First-principles data

- Y5Ge4 [Cmce], calculated at 300 K: r²SCAN (remark: metallic, and in good metals electrons carry most of the heat; the lattice part leaves out scattering by electrons, so may be too high) electronic thermal conductivity by Wiedemann Franz at 300 K 6.7 W/(m K), lattice thermal conductivity 2.3 W/(m K), isotopically pure lattice thermal conductivity 2.3 W/(m K), lattice thermal conductivity in 100 nm grains 1.8 W/(m K), lattice thermal diffusivity 1.4 mm²/s, isochoric heat capacity 1.64 MJ/(m³ K), heat capacity weighted anharmonic linewidth percent of frequency 1.3
- SrMg2Pt [Cmcm]: r²SCAN (remark: metallic, and in good metals electrons carry most of the heat) electronic thermal conductivity by Wiedemann Franz at 300 K 38 W/(m K), bulk over shear modulus 1.95, longitudinal sound speed 3.65 km/s, transverse sound speed 2.01 km/s, mean sound speed 2.24 km/s, Debye temperature 229 K, minimum lattice thermal conductivity 0.50 W/(m K)
- YRhPdGe2 [I-4m2]: r²SCAN (remark: metallic, and in good metals electrons carry most of the heat) electronic thermal conductivity by Wiedemann Franz at 300 K 22 W/(m K), bulk over shear modulus 2.87, longitudinal sound speed 4.84 km/s, transverse sound speed 2.36 km/s, mean sound speed 2.65 km/s, Debye temperature 303 K, minimum lattice thermal conductivity 0.78 W/(m K)
- Hf2Ge [I4/mcm], calculated at 300 K: r²SCAN (remark: metallic, and in good metals electrons carry most of the heat; the lattice part leaves out scattering by electrons, so may be too high) electronic thermal conductivity by Wiedemann Franz at 300 K 31 W/(m K), lattice thermal conductivity (a) 19 W/(m K), lattice thermal conductivity (b) 19 W/(m K), lattice thermal conductivity (c) 24 W/(m K)
- La2Ni2In [P4/mbm]: r²SCAN (remark: metallic, and in good metals electrons carry most of the heat) electronic thermal conductivity by Wiedemann Franz at 300 K 11 W/(m K), bulk over shear modulus 2.46, longitudinal sound speed 3.70 km/s, transverse sound speed 1.90 km/s, mean sound speed 2.13 km/s, Debye temperature 224 K, minimum lattice thermal conductivity 0.52 W/(m K) [experiment: Debye temperature = 226 K (tetragonal Mo2FeB2 type, single crystal, calorimetric, specific heat)]
- Y2RhIrAl [Imm2]: r²SCAN (remark: metallic, and in good metals electrons carry most of the heat) electronic thermal conductivity by Wiedemann Franz at 300 K 18 W/(m K), bulk over shear modulus 3.09, longitudinal sound speed 4.57 km/s, transverse sound speed 2.17 km/s, mean sound speed 2.45 km/s, Debye temperature 268 K, minimum lattice thermal conductivity 0.67 W/(m K)
- Zr3In [Pm-3n]: r²SCAN (remark: metallic, and in good metals electrons carry most of the heat) electronic thermal conductivity by Wiedemann Franz at 300 K 12 W/(m K), bulk over shear modulus 1.88, longitudinal sound speed 4.91 km/s, transverse sound speed 2.74 km/s, mean sound speed 3.05 km/s, Debye temperature 322 K, minimum lattice thermal conductivity 0.73 W/(m K)
- WC-type NbN: r²SCAN (remark: metallic, and in good metals electrons carry most of the heat) electronic thermal conductivity by Wiedemann Franz at 300 K (PBEsol) 24 W/(m K), bulk over shear modulus 1.47, longitudinal sound speed 8.81 km/s, transverse sound speed 5.26 km/s, mean sound speed 5.82 km/s, Debye temperature 783 K, minimum lattice thermal conductivity 2.2 W/(m K) [experiment: NbN (hexagonal epsilon-NbN, P63/mmc): longitudinal speed of sound = 8.77 km/s (ceramic, 300 K, ultrasonic interferometry), transverse speed of sound = 4.91 km/s (ceramic, 300 K, ultrasonic interferometry); NbN (phase not stated): Debye temperature = 309 K]